First-principles data

PBE+D3 run on CaAlSiH (No. 156) finished: average volume per atom = 17 A^3/atom
r2SCAN+rVV10 run on TlF (No. 84) finished: average volume per atom = 21 A^3/atom; vs observed: TlF (Pma2): volume 21.63 Å³/atom (diffraction)
SCAN run on Ga3PSb2 (Imm2) finished: average volume per atom = 26 A^3/atom
r2SCAN+rVV10 run on PoOBr2 (C2/m) finished: average volume per atom = 28 A^3/atom
rev-vdW-DF2 run on NiV2O6 (C2/m) finished: average volume per atom = 12 A^3/atom; vs observed: NiV2O6 (P-1): volume 10.88 Å³/atom (diffraction)
PET-OMat-S (machine-learned potential) run on fluorite-type NbH₂, -2.4% uniaxial strain along [001] finished: average volume per atom = 8 A^3/atom; vs observed: unstrained NbH2 (Fm-3m): volume 7.92 Å³/atom (diffraction)
r2SCAN meta-GGA run on Pd₂GaSb (No. 31) finished: average volume per atom = 18 A^3/atom
r2SCAN+rVV10 run on CsHgGaF₆ (No. 47) finished: average volume per atom = 20 A^3/atom
r2SCAN meta-GGA run on Ba₂HgP₂ (No. 127) finished: average volume per atom = 30 A^3/atom
r2SCAN meta-GGA run on Ba₂ScReO₆ (No. 225) finished: average volume per atom = 14 A^3/atom
GGA-PBEsol run on gamma-TiCu, +1% biaxial strain in the (001) plane finished: average volume per atom = 14 A^3/atom; vs observed: unstrained TiCu (P4/nmm): volume 14.22 Å³/atom (diffraction)
r2SCAN+rVV10 run on Ca5Au2Cd (I4/mcm) finished: average volume per atom = 29 A^3/atom